We ran PBEsol+D3(BJ) on ordered BeS₀.₅Se₀.₅ [I-42d, No. 122] (under biaxial strain of -3% in the (100) plane) and found that its computed minimum direct band gap is 2.208 eV.

When Ag₂CuPS₄ [I-4, No. 82] is calculated with HSE12, the computed minimum direct band gap is 3.034 eV and the directional harmonic mean hole mass ⟨1/m_h*⟩⁻¹ is 0.816 m₀.

Experiment gives unstrained ZnSnAs2 (I-42d) a band gap of 0.7 eV (polycrystal, thermal gap from Arrhenius slope of high-temperature conductivity). We ran GW (G0W0@HSE06) on chalcopyrite ZnSnAs₂ (uniaxially strained by -0.8% along [001]) and found that its computed minimum direct band gap is 0.757 eV.

When HfSnPtSe₆ [P3m1, No. 156] is calculated with r²SCAN+D3(BJ), the computed minimum direct band gap is 1.273 eV.

Experiment gives BaHfN2 (P4/nmm) a smallest direct gap of 2.18 eV (298 K, diffuse reflectance). We ran WC on BaHfN₂ [P4/nmm, No. 129] and found that its computed minimum direct band gap is 1.125 eV.

When Al₃PSb₂ [I-4m2, No. 119] (pressure: 3 GPa) is calculated with HSE12s, the computed minimum direct band gap is 1.431 eV.

When the (100) surface of Sn4GeTe5 [I4] (14.7 Å film) is calculated with HSE06, the computed minimum direct band gap is 0.927 eV.

We ran HISS+SOC on SnGe₇Si₄ [P1, No. 1] (under biaxial strain of -1.6% in the (001) plane) and found that its computed minimum direct band gap is 1.486 eV, its E_strained − E_unstrained is 7.604 meV per atom and its average in-plane stress (tensile positive) is -3.503 GPa.

When NaS [P-1, No. 2] (same cell size and shape as NaSe) is calculated with GW (G0W0@HSE06), the computed minimum direct band gap is 4.197 eV.

We ran B3PW91 on GaAl₂BAs₄ [P3m1, No. 156] and found that its computed minimum direct band gap is 1.151 eV.

As measured, ZnRh2O4 (Fd-3m) has an optical gap of 2.1 eV (absorption onset, p-type). We ran AM05 on ZnRh₂O₄ [Fd-3m, No. 227] and found that its computed minimum direct band gap is 0.849 eV.

We ran HSE06 on the (11-20) surface of NaN3 [R-3m] (10.9 Å film) and found that its computed minimum direct band gap is 5.240 eV.

When Ca2NbIrO6 [Fm-3m] is calculated with LDA (VWN), the computed minimum direct band gap is 1.591 eV.

When YIn₂GaN₄ [Pm, No. 6] is calculated with HSE06, the computed minimum direct band gap is 1.761 eV.

When CdTiN₂ [Pna2₁, No. 33] is calculated with HSE06, the computed minimum direct band gap is 3.570 eV.

When BaCu2SnS4 (P31) is measured, the band gap is 2.05 eV. We ran r²SCAN on BaCu₂SnS₄ [I222, No. 23] and found that its computed minimum direct band gap is 1.164 eV.

We ran RS-DDH on N₂S₃O₂ [C2/c, No. 15] (pressure: 8 GPa) and found that its computed minimum direct band gap is 1.868 eV.

We ran HSE06 on MnZrO₃ [R3c, No. 161] (under biaxial strain of -0.75% in the (0001) plane) and found that its computed minimum direct band gap is 4.571 eV and its largest local magnetic moment (spin contribution) is 4.522 μB.

When bulk Cu2SiS3 (Cc) is measured, the band gap is 2.56 eV (powder). We ran SG4 on a (010)-oriented Cu₂SiS₃ surface [Fdd2, No. 43] (5.5 Å thick film) (remark: doubtful: the result may owe much to the strain of another method's geometry) and found that its computed minimum direct band gap is 0.732 eV.

We ran r²SCAN on TaNSe [C2/m] and found that its computed minimum direct band gap is 1.028 eV.

We ran r²SCAN+D3(BJ)-ATM on Al₅GaN₅As [P1, No. 1] (under biaxial strain of -1.2% in the (001) plane) and found that its computed minimum direct band gap is 1.647 eV.

We ran PBEsol on SrGe₄O₉ [C2, No. 5] (same cell size and shape as CaGe₄O₉) and found that its computed minimum direct band gap is 3.411 eV.

When Sc₂GaAl₂N₅ [R3m, No. 160] is calculated with r²SCAN0, the computed minimum direct band gap is 3.805 eV.

When ZnHgTe2 [P3m1] is calculated with PBE0, the computed minimum direct band gap is 1.286 eV.

When CdBe4Te5 [I-4m2] is calculated with B3PW91, the computed minimum direct band gap is 2.981 eV.

When KTlAu₂I₄ [I222, No. 23] (under biaxial strain of -1.2% in the (010) plane) is calculated with MN12-SX, the computed minimum direct band gap is 3.369 eV.

In the lab, ZnSnP2 (chalcopyrite, I-42d) shows a band gap of 1.45 eV (300 K, direct, undoped). We ran HSE06 on chalcopyrite ZnSnP₂ ([110] axis strained by +3%, remaining dimensions unchanged) and found that its computed minimum direct band gap is 1.453 eV.

We ran HSE06 on ordered In₀.₅Al₀.₅Te [Cm, No. 8] and found that its computed minimum direct band gap is 1.036 eV.

When CaPtO₃ [Cmcm, No. 63] is calculated with r²SCAN, the computed minimum direct band gap is 1.764 eV.

We ran DD-r²SCANH on Cd₃In₂GaP₃Se₃ [Cm, No. 8] (+1.6% (010) biaxial strain, out-of-plane dimension fixed) and found that its computed minimum direct band gap is 1.392 eV.

When Pb₂HgSSe₂ [Cmc2₁, No. 36] is calculated with PBEsol, the computed minimum direct band gap is 0.978 eV.

We ran DSH on Zn₄Si₃GeO₁₂ [P-1, No. 2] and found that its computed minimum direct band gap is 6.473 eV.